We ran DFT-PBEsol on Ge2SiC in P-4m2 (-1.5% biaxial strain in the (001) plane) and found that its elastic stiffness coefficient c33 is 221.1 GPa, its elastic stiffness coefficient c44 is 95.44 GPa, its strain-induced change in total energy is 4.967 meV/atom, its average of the two in-plane principal stresses (tension taken as positive) is -3.272 GPa, its ν (Hill average) is 0.244 and its aggregate compressional wave velocity VP is 6.752 km s⁻¹.

When macedonite (PTO) is calculated with DFT-PBEsol, the elastic stiffness coefficient c33 is 45.14 GPa, the elastic stiffness coefficient c44 is 54.75 GPa, the ν (Hill average) is 0.259, the aggregate compressional wave velocity VP is 4.066 km s⁻¹, the transverse acoustic velocity vT in polycrystalline form is 2.319 km s⁻¹ and the Debye temperature ΘD from the average sound velocity is 329.0 K. As measured, it has a C33 of 66 GPa (tetragonal), a C44 of 69 GPa (tetragonal), a Poisson's ratio of 0.2 (perovskite, ceramic, approximate) and a Debye temperature of 337 K (polycrystal, calorimetric, specific heat).

We ran DFT-PBEsol on TiRuAgCu in I-4m2 and found that its elastic stiffness coefficient c33 is 261.2 GPa, its elastic stiffness coefficient c44 is 93.50 GPa, its orientationally averaged unscreened plasma frequency is 2.720 eV, its ab-plane unscreened plasma frequency is 2.399 eV, its intraband plasma energy for polarisation parallel to the c axis is 3.268 eV and its mean ρ0 × λ over crystal directions is 27.35 10⁻¹⁶ Ω m².

We ran DFT-PBEsol on GeSi3 in P3m1 and found that its elastic stiffness coefficient c33 is 201.2 GPa, its elastic stiffness coefficient c44 is 46.16 GPa, its ν (Hill average) is 0.224, its theoretical Vickers hardness (Hv, empirical model) is 8.914 GPa, its aggregate compressional wave velocity VP is 7.246 km s⁻¹ and its transverse acoustic velocity vT in polycrystalline form is 4.320 km s⁻¹.

We ran DFT-PBEsol on wurtzite BeO in P63mc (at 20 GPa) and found that its elastic stiffness coefficient c33 is 584.0 GPa, its elastic stiffness coefficient c44 is 147.1 GPa, its ν (Hill average) is 0.259, its aggregate compressional wave velocity VP is 12.55 km s⁻¹, its transverse acoustic velocity vT in polycrystalline form is 7.157 km s⁻¹ and its Debye temperature ΘD from the average sound velocity is 1278 K. Experimentally, BeO (P63mc) at ambient pressure has a Poisson's ratio of 0.26 (ceramic, 99.5% BeO), a longitudinal speed of sound of 11.54 km/s (ceramic, 5.6% voids), a transverse speed of sound of 7.03 km/s (ceramic, Thermalox grade, sample density 2.84 g/cm3) and a Debye temperature of 1173 K. Experimentally, BeO (bromellite, P63mc) at ambient pressure has a C33 of 492 GPa and a C44 of 147.7 GPa (single crystal).

We ran DFT-PBEsol on HfZr₃N₄ in P6̄m2 and found that its elastic stiffness coefficient c33 is 549.9 GPa, its elastic stiffness coefficient c44 is 132.3 GPa, its ν (Hill average) is 0.245, its aggregate compressional wave velocity VP is 7.354 km s⁻¹, its transverse acoustic velocity vT in polycrystalline form is 4.272 km s⁻¹ and its Debye temperature ΘD from the average sound velocity is 621.8 K.

When AlB2-type magnesium diboride is calculated with DFT-PBEsol, the elastic stiffness coefficient c33 is 255.6 GPa, the elastic stiffness coefficient c44 is 70.50 GPa, the ν (Hill average) is 0.185, the aggregate compressional wave velocity VP is 10.83 km s⁻¹, the transverse acoustic velocity vT in polycrystalline form is 6.731 km s⁻¹ and the Debye temperature ΘD from the average sound velocity is 1044 K. Experiment gives it a Poisson's ratio of 0.183 (ceramic, resonant ultrasound spectroscopy) and a Debye temperature of 965 K (polycrystal, calorimetric).

When 2H-WTe2 in P63/mmc is calculated with optB86b-vdW, the elastic stiffness coefficient c33 is 46.46 GPa, the elastic stiffness coefficient c44 is 21.10 GPa and the ν (Hill average) is 0.178.

When TlCu₂Se₂ in I4/mmm is calculated with DFT-PBEsol, the elastic stiffness coefficient c33 is 62.80 GPa, the elastic stiffness coefficient c44 is 19.17 GPa, the ν (Hill average) is 0.313, the aggregate compressional wave velocity VP is 3.010 km s⁻¹, the transverse acoustic velocity vT in polycrystalline form is 1.572 km s⁻¹ and the Debye temperature ΘD from the average sound velocity is 192.2 K.

We ran PBE+D3(BJ) on Janus SnSSe in P3m1 (+2% biaxial strain in the (0001) plane) and found that its elastic stiffness coefficient c33 is 28.99 GPa, its elastic stiffness coefficient c44 is 12.35 GPa, its strain-induced change in total energy is 6.946 meV/atom, its average of the two in-plane principal stresses (tension taken as positive) is 2.349 GPa and its ν (Hill average) is 0.244.

We ran DFT-PBEsol on SrMg₂As₂ in P3̄m1 and found that its elastic stiffness coefficient c33 is 89.37 GPa, its elastic stiffness coefficient c44 is 41.93 GPa, its ν (Hill average) is 0.205, its aggregate compressional wave velocity VP is 5.115 km s⁻¹, its transverse acoustic velocity vT in polycrystalline form is 3.115 km s⁻¹ and its Debye temperature ΘD from the average sound velocity is 352.1 K.

When α-germanium monotelluride in R3m (at 1.5 GPa) is calculated with DFT-PBEsol, the elastic stiffness coefficient c33 is 70.50 GPa, the elastic stiffness coefficient c44 is 53.08 GPa, the ν (Hill average) is 0.204, the aggregate compressional wave velocity VP is 4.005 km s⁻¹, the transverse acoustic velocity vT in polycrystalline form is 2.442 km s⁻¹ and the Debye temperature ΘD from the average sound velocity is 273.2 K. Experiment gives GeTe (R3m) at ambient pressure a longitudinal speed of sound of 3437 m/s, a transverse speed of sound of 1.8 km/s (polycrystal, resonant ultrasound spectroscopy) and a Debye temperature of 166 K (calorimetric, from liquid-helium-range heat capacity). Experiment gives GeTe (rhombohedral, R3m) at ambient pressure a Poisson's ratio of 0.25 (ceramic, 300 K, derived from ultrasonic sound velocities).

We ran DFT-PBEsol on ZrPd₂Si₂ in I4/mmm and found that its elastic stiffness coefficient c33 is 285.7 GPa, its elastic stiffness coefficient c44 is 66.72 GPa, its ν (Hill average) is 0.344, its aggregate compressional wave velocity VP is 5.799 km s⁻¹, its transverse acoustic velocity vT in polycrystalline form is 2.826 km s⁻¹ and its Debye temperature ΘD from the average sound velocity is 378.7 K.

We ran DFT-PBEsol on Al₂AsSb in P4̄m2 (-1% biaxial strain in the (001) plane) and found that its elastic stiffness coefficient c33 is 98.99 GPa, its elastic stiffness coefficient c44 is 42.44 GPa, its strain-induced change in total energy is 1.546 meV/atom, its average of the two in-plane principal stresses (tension taken as positive) is -0.960 GPa, its ν (Hill average) is 0.278 and its aggregate compressional wave velocity VP is 5.189 km s⁻¹.

When TaNbMoC₂ in R3m is calculated with DFT-PBEsol, the elastic stiffness coefficient c33 is 481.7 GPa, the elastic stiffness coefficient c44 is 142.3 GPa, the orientationally averaged unscreened plasma frequency is 5.640 eV, the ab-plane unscreened plasma frequency is 5.255 eV, the intraband plasma energy for polarisation parallel to the c axis is 6.341 eV and the mean ρ0 × λ over crystal directions is 8.732 10⁻¹⁶ Ω m².

We ran DFT-r2SCAN on Hf₃ZrN₄ in P6̄m2 and found that its elastic stiffness coefficient c33 is 567.0 GPa, its elastic stiffness coefficient c44 is 127.9 GPa, its ν (Hill average) is 0.243, its aggregate compressional wave velocity VP is 6.412 km s⁻¹, its transverse acoustic velocity vT in polycrystalline form is 3.734 km s⁻¹ and its Debye temperature ΘD from the average sound velocity is 542.9 K.